DFT results

Formula	Symmetry	System	experiment	Functional	Remark	Total magnetic moment per atom [Bohr magnetons per atom]
CrFePt14	P4/mmm	-	-	r2SCAN meta-GGA	-	0.00
(010) NbMoAl6 surface	C2/m	5.8 Å thick layer	-	DFT (PBEsol)	-	0.00
CsMnAmSe3	Cmcm	-	-	r²SCAN+rVV10	-	0.00
TlSr2TaO6	P2_1/c	-	-	r2SCAN meta-GGA	-	0.00
K3NaFe2O8	P-3m1	-	-	r²SCAN+U	-	0.00
Sc12Co5Sb	Immm	-	-	r2SCAN meta-GGA	-	0.01
RbNaCoMnSe3	P-1	-	-	r2SCAN meta-GGA	the magnetic order is undecided	0.07
Fe5Ir	Amm2	+0.75% shear, axes [100] and [001]	-	DFT (PBEsol)	doubtful	0.04
MnTe2	C2/m	-	-	r²SCAN+rVV10	-	1.05
Ti2CrSn4	P-1	-	-	r2SCAN meta-GGA	-	0.01
CaAl2C2	P-3m1	-	-	r2SCAN meta-GGA	-	0.00
RbCaCrCl6	P-31c	-	-	r²SCAN+U+rVV10	-	0.33
LiMn(HPO4)2	P21212	-	-	r²SCAN+U	-	0.29
Mg23Zn8ReTe32	P-42m	-	-	r²SCAN+rVV10	-	0.00
Rb3NaCr2Br9	P-3m1	-	-	r²SCAN+U+rVV10	-	0.47
Mn2FeGa	I4/mmm	-	saturation moment per atom = 0.1775 μB (tetragonal Heusler (D0_22-type), 5 K, magnetometry)	r2SCAN meta-GGA	-	0.00
NaLi2CrCl6	C2/c	-	-	r²SCAN+U	-	0.00
CuZn2GaS4	I-4	-	-	r2SCAN meta-GGA	-	0.00
C16 copper dialuminide	-	-	-	r2SCAN meta-GGA	-	0.00
CsFeOsO6	P312	-	-	r²SCAN+U	-	0.00
Ti2NbMo2	R-3m	-	-	revTPSS	-	0.00
Be3Fe4Si3O12Se	P2	-	-	r²SCAN+U	-	0.00
Na2Ta3B8	R-3m	-	-	r2SCAN meta-GGA	-	0.00
TiIrCoPt	F-43m	-	-	optPBE-vdW	-	0.38